[r²SCAN+SOC] Zr3Lu4O12 (P1, triclinic), p-type conduction (remark: The holes are so heavy that they may hop rather than move in bands, which the calculation assumes): thermopower at 900 K for a doping level of 1e+18 cm⁻³ = 861 μV K⁻¹, thermopower at 900 K for a doping level of 1e+19 cm⁻³ = 663 μV K⁻¹, thermopower at 900 K for a doping level of 1e+20 cm⁻³ = 464 μV K⁻¹, thermopower at 900 K for a doping level of 1e+21 cm⁻³ = 267 μV K⁻¹
[r²SCAN+rVV10] Mn3Cs2Te4 (Ibam, orthorhombic): Pugh's ratio B/G = 1.67, longitudinal acoustic velocity = 2.82 km/s, transverse sound velocity = 1.62 km/s, mean sound velocity vm = 1.80 km/s, Debye temp. = 165 K, minimum phonon thermal conductivity = 0.32 W/m-K
[r²SCAN] Pd3Sr3Si (C2/m, monoclinic): enthalpy of formation = -0.67 eV per atom
[r²SCAN] K4BaH6 (Cmcm): average Bader volume of K = 23.8 Å³, average Bader volume of Ba = 30.3 Å³, average Bader volume of H = 19.5 Å³
[PET-OMat-S (machine-learned potential)] PbSi3CGe3 (R3m, rhombohedral): lowest ω_opt(Γ) (< 0 if imaginary) = 49.49 1/cm
[HSE06] CrYS3 (Pnma, orthorhombic): computed energy band gap = 1.16 eV
[linear response in r²SCAN] TiBe3N3 (P6_3/mmc, hexagonal), spin-orbit: if heavy: λep = 0.65
[r²SCAN] CaPt3O6 (Cmmm): electron Fröhlich parameter αe = 0.832, e⁻ polaron binding energy = 33 meV, averaged LO-phonon energy ELO = 39 meV
[r²SCAN+rVV10] R-3m Ti8C5(0001)/P6_3/mmc MgMoN2(0001) (remark: this method failed a lab check: work of separation): work of interfacial separation = 2.27 J/m^2
[r²SCAN+rVV10] PbInBrF2 (P21/m): energy above hull (E_hull) = 96 meV per atom, E_coh = 3.60 eV per atom, volumetric mass density = 6.02 g/cm3, formation energy with SOC = -1.723 eV per atom
[r²SCAN] largely disordered Be3Ir on amorphous HfO2 with 7 O/nm² between them (remark: a learned potential made the glass): work function of the metal surface exposed by separating the interface = 4.212 eV
[r²SCAN] La2Pt3GaAl4 (P-4m2): ⟨q_Bader⟩(La) = 1.59 e, ⟨q_Bader⟩(Pt) = -2.94 e, ⟨q_Bader⟩(Ga) = -0.99 e, ⟨q_Bader⟩(Al) = 1.66 e
[r²SCAN+U] FeCu3Rb2F12 (C2/m, monoclinic): enthalpy of formation = -2.32 eV per atom
[r²SCAN+rVV10] C5H6N2O2 (Ibam): VB1–VB2 splitting = 0.02 eV
[r²SCAN] AlZr2C MAX phase: elastic shear modulus = 98 GPa, Young's modulus (Y) = 236 GPa
[r²SCAN+rVV10] P6_3/mmc Hf(10-11)/Fm-3m MgO(100): minimum atom–atom distance between film and substrate = 2.23 Å, interface dipole potential = 2.43 eV
[HSE06+SOC] Na2UTeO7 (Ama2), electrons (remark: The electrons are so heavy that they may hop rather than move in bands, which the calculation assumes): thermopower at 600 K for a doping level of 1e+18 cm⁻³ = -788 μV K⁻¹, thermopower at 600 K for a doping level of 1e+19 cm⁻³ = -589 μV K⁻¹, thermopower at 600 K for a doping level of 1e+20 cm⁻³ = -390 μV K⁻¹, thermopower at 600 K for a doping level of 1e+21 cm⁻³ = -189 μV K⁻¹
[r²SCAN-L] Sr2Ir (C2/m): near-Fermi-level density of states (DOS, window half-width ≈ 0.2 eV) = 0.573 states/eV per atom, ΔE (vs. Fm-3m phase) = -37.36 meV per atom
[HSE06] LaInSeS (Pm): volumetric mass density = 5.940 g/cm3, average nearest-neighbor distance = 2.757 Å, a = 4.147 Å, length of lattice vector b = 4.388 Å, c-axis length = 5.927 Å, lattice parameter β (conventional cell) = 109.0 degrees
[vdW-DF3-opt2] gamma′-AlNi3: site-resolved spin magnetic moment of Ni = 0.26 μ_B; vs measured: ordered moment 0.075 μB (cubic Cu3Au type (L1_2), for Ni, magnetisation)
[r²SCAN] TaWSi4 (C2/m): DOS(EF) (with SOC) = 0.23 per eV per atom, binding energy per atom relative to free atoms (SOC included) = 5.95 eV per atom
[r²SCAN+rVV10] PuBaLiTe3 (Cmcm, orthorhombic): enthalpy of formation = -1.61 eV per atom
[r²SCAN] BaAu2Si (I-42d): 450 nm reflectance = 40 %, 550 nm reflectance = 42 %, 633 nm reflectance = 48 %, 650 nm reflectance = 50 %
[r²SCAN0] monoclinic AlNa3F6: enthalpy of formation = -3.49 eV per atom; vs measured: formation enthalpy -3301.2 kJ/mol, or -3.4215 eV/atom
[PET-OMat-S (machine-learned potential)] BiCaBa3Te2Br (Immm, orthorhombic): average volume per atom = 41.7 Å^3/atom
[r²SCAN+rVV10] IrTe7Cl7 (P-1): energy above hull (E_hull) = 0.0 meV per atom, E_coh = 2.87 eV per atom, volumetric mass density = 5.18 g/cm3, formation energy with SOC = -0.569 eV per atom
[HSE06] Al3Pt4Ti (I4/mmm, tetragonal): near-Fermi-level density of states (DOS, window half-width ≈ 0.2 eV) = 0.353 states/eV per atom
[r²SCAN] Ca7Tl3N2 (Cmmm): interband ε2 at 3 eV = 6.7, interband ε2 at 5 eV = 4.7
[r²SCAN with HSE06 band edges] Ti2Ga on F-terminated diamond(111) (remark: this method failed its lab check): electron barrier height = 0.25 eV, hole barrier height = 5.04 eV
[r²SCAN] Cu4KAsS4 (P2_1, monoclinic): volumetric mass density = 4.26 g/cm3, ΔE vs. competing phases = 21 meV per atom, E_coh = 3.58 eV per atom
[r²SCAN] YSc6Hf2 (P-6m2): worst-axis ρ0λ = 524 ×10⁻¹⁶ Ω m², degree of transport spin polarisation = 9 %
[HSE06] RbZnPuTe3 (Cmcm): computed lowest direct bandgap = 1.81 eV